Calculated properties

When KBiP2S6 (space group P21, monoclinic) is calculated with DFT-r2SCAN, the electronic permittivity is 5.45, the ionic permittivity is 8.51, the refractive index is 2.33, the birefringence is 0.183, the reflectance below the gap is 0.160 and the electronic polarisability is 35.8 Å³ per formula unit.
When Na2TiO3 (space group C2/c, monoclinic) is calculated with DFT-r2SCAN, the electronic permittivity is 3.06, the ionic permittivity is 6.45, the refractive index is 1.75, the birefringence is 0.258, the reflectance below the gap is 0.074 and the electronic polarisability is 7.72 Å³ per formula unit.
We ran DFT-HSE06 on Mg2Sn3O8 (space group P63mc, hexagonal) and found that its electronic permittivity is 3.39, its refractive index is 1.84, its birefringence is 0.176, its reflectance below the gap is 0.088 and its electronic polarisability is 16.7 Å³ per formula unit.
We ran DFT-HSE06 on Li2Si2O5 (space group Pbcn) and found that its electronic permittivity is 2.41, its refractive index is 1.55, its birefringence is 0.021, its reflectance below the gap is 0.047 and its electronic polarisability is 7.56 Å³ per formula unit. As measured, Li2Si2O5 (phase not stated) has a refractive index of 1.55.
When LiV(PO4)F (lithium vanadium fluorophosphate) (space group P-1, triclinic) is calculated with DFT-HSE06, the electronic permittivity is 2.94, the refractive index is 1.71, the birefringence is 0.116, the reflectance below the gap is 0.069 and the electronic polarisability is 8.18 Å³ per formula unit.
We ran DFT-HSE06 on AlSiP (space group R3m, rhombohedral) and found that its electronic permittivity is 8.74, its refractive index is 2.96, its birefringence is 0.052, its reflectance below the gap is 0.245 and its electronic polarisability is 10.6 Å³ per formula unit.
When CuAu-ordered GaAlN2 (space group P-4m2, tetragonal) is calculated with DFT-r2SCAN, the electronic permittivity is 4.80, the ionic permittivity is 4.06, the refractive index is 2.19, the birefringence is 0.005, the reflectance below the gap is 0.139 and the electronic polarisability is 5.81 Å³ per formula unit. As measured, Al0.5Ga0.5N (alloy, P63mc) has an electronic permittivity of 4.4 (film, in the basal plane, infrared ellipsometry).
When Ag2FeGaO4 (space group P-3m1, trigonal) is calculated with DFT-HSE06, the electronic permittivity is 5.60, the refractive index is 2.37, the birefringence is 0.118, the reflectance below the gap is 0.165 and the electronic polarisability is 14.1 Å³ per formula unit.
When Gd2Sn2O7 (gadolinium stannate) (space group Fd-3m, cubic) is calculated with HSE06, on the structure from r²SCAN, the electronic permittivity is 3.93.
We ran r²SCAN and HSE06 on Rb2RhF6 (space group P-3m1, trigonal) and found that its electronic permittivity is 2.37, its ionic permittivity is 3.44, its refractive index is 1.54, its birefringence is 0.030, its reflectance below the gap is 0.045 and its electronic polarisability is 10.8 Å³ per formula unit.
We ran DFT-HSE06 on Sr3EuRhO6 (space group R-3c, rhombohedral) and found that its electronic permittivity is 4.28, its refractive index is 2.07, its birefringence is 0.235, its reflectance below the gap is 0.121 and its electronic polarisability is 19.8 Å³ per formula unit.
We ran DFT-HSE06 on Ba2CaCuGa2F14 (space group C2/c, monoclinic) and found that its electronic permittivity is 2.27, its refractive index is 1.51, its birefringence is 0.009, its reflectance below the gap is 0.041 and its electronic polarisability is 19.1 Å³ per formula unit.